DFT results

According to r²SCAN, Mo2Fe3Si (space group P6_3/mmc, no. 194) has an absorptive part of the interband relative permittivity at 3 eV of 24 and an absorptive part of the interband relative permittivity at 5 eV of 9.8.

According to r2SCAN with HSE06 band edges, a native Li interstitial in Li3HoSb2 (space group P-3m1, no. 164) (in the growth that favours it most) has an E_form (EF at midgap) of 0.73 eV.

At the r2SCAN with HSE06 band edges level, Cu-site Cr in CuBSe2 (space group Pna2_1, no. 33) (remark: further charges may be stable) shows a FWHM at 300 K of the luminescence from electron capture by a centre of charge +1 of 0.20 eV.

At the HSE level, melilite-type Sr2CuSi2O7 shows a K0 of 94 GPa.

According to r²SCAN, spinel MgGa2O4 (space group Fd-3m, no. 227) (at 300 K) has a median mean free path Λ of thermal energy carriers of 150 nm, a median phonon group velocity (heat-carrying modes) of 4.4 km s⁻¹ and a median relaxation time τ of the heat carriers of 32 ps.

According to r²SCAN, RhBO3 (space group Pnma, no. 62) has a K0 of 220 GPa.

At the HSE06+SOC level, positive charge carriers (holes) in Cd2ZnSe3 (space group Imm2, no. 44) shows a thermoelectric power at 300 K and a carrier density of 1e+18 cm⁻³ of 474 μV/K, a thermoelectric power at 300 K and a carrier density of 1e+19 cm⁻³ of 286 μV/K, a thermoelectric power at 300 K and a carrier density of 1e+20 cm⁻³ of 132 μV/K and a thermoelectric power at 300 K and a carrier density of 1e+21 cm⁻³ of 45 μV/K.

According to r2SCAN+rVV10, EuCuBi (space group P6_3/mmc, no. 194) has a shear elastic modulus of 33.2 GPa, an E of 82.0 GPa, a Poisson ratio (ν) of 0.23, a density of 9.19 g cm⁻³, a bulk modulus −V(∂P/∂V) of 46.9 GPa and an AU of 0.57.

At the r2SCAN+SOC level, positive charge carriers (holes) in BaTaSe3 (space group P6_3/mmc, no. 194) (remark: The undoped crystal's own electrons and holes change the coefficient by 10 μV/K or more up to 10²¹ per cm³ at 300 K, up to 10²¹ at 600 K and up to 10²¹ at 900 K, and the second set's often at heavier doping and lower temperature too. Those values, of which some even have their sign reversed, hang on the overlap, and on giving electrons and holes the same relaxation time. r2SCAN can close a real gap) shows a thermoelectric power at 900 K and a carrier density of 1e+18 cm⁻³ of 3 μV/K, a thermoelectric power at 900 K and a carrier density of 1e+19 cm⁻³ of 3 μV/K, a thermoelectric power at 900 K and a carrier density of 1e+20 cm⁻³ of 3 μV/K and a thermoelectric power at 900 K and a carrier density of 1e+21 cm⁻³ of -4 μV/K.

According to r2SCAN+rVV10 shifted to the HSE06 gap, RbK2AsCl6 (space group R3) has a long-wavelength refractive index of 1.78, a high-frequency dielectric constant of 3.17, a n(589 nm) of 1.84, a birefringence Δn at long wavelengths of 0.011, a refractive-index anisotropy at 589 nm of 0.011 and an Abbe value of 19.

At the r2SCAN+U level, Rb3MnO3 (space group P2_1/c, no. 14) shows a mean Bader effective charge QB of Rb of 0.81 e, a mean Bader effective charge QB of Mn of 1.60 e and a mean Bader effective charge QB of O of -1.35 e.

At the HSE level, YFe2GeSi (space group I4mm, no. 107) (+0.75% biaxial strain in the (001) plane) (remark: doubtful) shows an E(ε) − E(0) of 1.478 meV per atom and an average in-plane stress (tensile positive) of 1.598 GPa.

According to r2SCAN+rVV10, a Bi2Nb3Te5(11-20) slab (space group R3m, no. 160) has a surface formation energy of 1.3 J/m2.

According to r²SCAN, Mg5PdAg6 (space group Immm, no. 71) has an electronic DOS at the Fermi energy of 0.27 per eV per atom.

At the r2SCAN+U level, Sr4Fe6O13 (space group Iba2) shows a volume per atom of 13 Å^3/atom. Experimentally, Sr4Fe6O13 (Iba2) has a volume of 12.73 Å³/atom (diffraction).

According to r2SCAN with HSE06 band edges, antisite vanadium on the Ir sublattice in IrV3O9 (space group C2/c, no. 15) (remark: further charges may be stable) has a FWHM at 300 K of the luminescence from electron capture by a centre of charge +1 of 0.30 eV.

At the r2SCAN+rVV10 level, Zn12Sn5Si7N24 (space group P1, no. 1) shows a formation energy per atom of -0.6 eV per atom.

At the HSE level, La on Ba's site in Ba5SrO6 (space group C2/m) (site 4g at 0 0.34 0) shows an ε(0/+) − Ev of 3.48 eV and an Ec − ε(0/+) of 0.00 eV.

According to r²SCAN, a MnGe3O8(010) slab (space group Cmmm, no. 65) has a surface formation energy of 1.1 J/m2.

According to LDA+SOC, Sr2ZrPt3Sb4 (space group P-4m2, no. 115) (-1.2% biaxial strain in the (001) plane) has an electronic density of states near the Fermi level (within about 0.2 eV) of 0.454 states/eV per atom, an E(ε) − E(0) of 2.108 meV per atom and an average in-plane stress (tensile positive) of -1.170 GPa.

According to HSE06+SOC, n-type conduction in In2SiF6 (space group Fmmm, no. 69) has a thermoelectric power at 900 K and a carrier density of 1e+18 cm⁻³ of -671 μV/K, a thermoelectric power at 900 K and a carrier density of 1e+19 cm⁻³ of -473 μV/K, a thermoelectric power at 900 K and a carrier density of 1e+20 cm⁻³ of -279 μV/K and a thermoelectric power at 900 K and a carrier density of 1e+21 cm⁻³ of -119 μV/K.

According to BEEF-vdW, KHSe (space group P2_1/m, no. 11) (on the lattice of RbHSe) has a K0 of 6 GPa.

According to r²SCAN, neutral antisite Ca on the Pt sublattice (next to 3 Ca, 2 Ga and 4 Sn) in Ca2Pt2GaSn3 (space group Cm, no. 8) (32-atom cell) has a mean radial displacement of the defect's first coordination shell (positive outward) of 0.190 angstrom and a greatest distance moved by any host atom of 0.461 angstrom.

At the r2SCAN+SOC level, n-type conduction in beta-Ag3VO4 (remark: The undoped crystal's own electrons and holes change the coefficient by 10 μV/K or more up to 10¹⁸ per cm³ at 900 K, and the second set's often at heavier doping and lower temperature too. Those values hang on the gap, and on giving electrons and holes the same relaxation time. r2SCAN usually makes a gap too narrow. HSE06 gives these bands a gap of 1.98 eV) shows a thermoelectric power at 600 K and a carrier density of 1e+18 cm⁻³ of -531 μV/K, a thermoelectric power at 600 K and a carrier density of 1e+19 cm⁻³ of -336 μV/K and a thermoelectric power at 600 K and a carrier density of 1e+20 cm⁻³ of -154 μV/K.